Calculated properties

YSnSe [I4/mmm] by r²SCAN+rVV10 => formation energy -1.4 eV/atom
Fe<sub>5</sub>Ni<sub>4</sub>Si<sub>3</sub> [Imm2] by DFT-PBEsol => formation energy -0.3 eV/atom
Li<sub>2</sub>ZnGeTe<sub>2</sub>Se<sub>2</sub> [P1] by DFT-r2SCAN => formation energy -0.8 eV/atom
Ca<sub>2</sub>RhPt<sub>3</sub>Ge<sub>4</sub> [P-4m2] by DFT-r2SCAN => formation energy -0.8 eV/atom
Rb<sub>2</sub>U<sub>2</sub>Se<sub>5</sub> [Cmce] by r²SCAN+rVV10 => formation energy -1.6 eV/atom
TaFe<sub>2</sub>Pt [P4/mmm] by PET-OMat-S (machine-learned potential) => formation energy -0.3 eV/atom
CeRhSe<sub>3</sub> [Pnma] by DFT-r2SCAN => formation energy -1.4 eV/atom
Sr<sub>4</sub>IrZn [C2/c] by DFT-r2SCAN => formation energy -0.2 eV/atom
YInGa<sub>2</sub>N<sub>4</sub> [I-4] by optB88-vdW => formation energy -0.7 eV/atom
ZrCu5P [P4/mmm] by DFT-HSE06 => formation energy 0.1 eV/atom
Pd4Ag3Hg [Amm2] by DFT-r2SCAN => formation energy -0.1 eV/atom
Sc<sub>2</sub>SbTe [R-3m] by r²SCAN+rVV10 => formation energy -1.3 eV/atom
palladium monosilicide (PdSi) [Cmcm] by LAK (remark: doubtful: it includes the strain energy of another functional's geometry) => formation energy -0.2 eV/atom; vs measured: PdSi (Pnma): formation enthalpy = -57.7 kJ/mol (298 K)
BiZnF<sub>5</sub> [P2<sub>1</sub>/c] by DFT-r2SCAN => formation energy -2.5 eV/atom
Sr<sub>2</sub>MnZrO<sub>6</sub> [Fm-3m] by r²SCAN+U => formation energy -3.1 eV/atom
Mg<sub>4</sub>VPAs<sub>6</sub> [Cm] by DFT-HSE06 => formation energy -0.3 eV/atom
ZrPd [Cmcm] by MACE-MPA-0 (a learned potential that was trained on PBE), at its own relaxed structure and not DFT's => formation energy -0.6 eV/atom; vs measured: ZrPd (Cm): formation enthalpy = -122.6 kJ/mol, or -0.6353 eV/atom (high-temperature mixing calorimetry at 1400 K)
CdHf<sub>3</sub>N<sub>4</sub> [Pm-3m] by rSCAN => formation energy -1.4 eV/atom
Mo<sub>3</sub>Au<sub>2</sub> [I4/mmm] by PET-MAD-S 1.6 (machine-learned potential) => formation energy 0.2 eV/atom
LaPd<sub>2</sub>Sn [P6<sub>3</sub>/mmc] by DFT-r2SCAN => formation energy -0.9 eV/atom
TaWNiCu [Pmmm] by RPA@r²SCAN => formation energy 0.1 eV/atom
Ba<sub>6</sub>Bi<sub>3</sub>Se<sub>2</sub> [I4/mmm] by r²SCAN+rVV10 => formation energy -1.4 eV/atom
cotunnite (PbCl2) [Pnma] by DFT-HSE06 => formation energy -1.2 eV/atom; vs measured: formation enthalpy = -85.491 kcal/mol (cell e.m.f.)
CaRhGa<sub>4</sub> [Pmma] by DFT-r2SCAN => formation energy -0.6 eV/atom
La2Cu4AgGe3 [P-4m2] by DFT-r2SCAN => formation energy -0.5 eV/atom
inverse spinel magnesium ferrite [P4<sub>1</sub>22] by r²SCAN+U => formation energy -2.1 eV/atom; vs measured: MgFe2O4 (Fd-3m): formation enthalpy = -1438 kJ/mol (298 K)
Pd<sub>2</sub>Pt<sub>6</sub>In [Imm2] by PET-MAD-S 1.6 (machine-learned potential) => formation energy -0.2 eV/atom
Cs<sub>3</sub>Sm<sub>2</sub>TbSe<sub>6</sub> [C2/m] by r²SCAN+rVV10 => formation energy -2.0 eV/atom
LaRu<sub>2</sub>Si<sub>2</sub> [I4/mmm] by DFT-r2SCAN => formation energy -0.9 eV/atom
ZrAgCu4 [F-43m] by DFT-HSE06 => formation energy -0.1 eV/atom
Mg<sub>2</sub>SiSe<sub>4</sub> [Fd-3m] by DFT-PBEsol => formation energy -0.8 eV/atom
CuNi<sub>2</sub>Fe<sub>3</sub>(PO<sub>4</sub>)<sub>6</sub> [R3] by r²SCAN+U => formation energy -1.9 eV/atom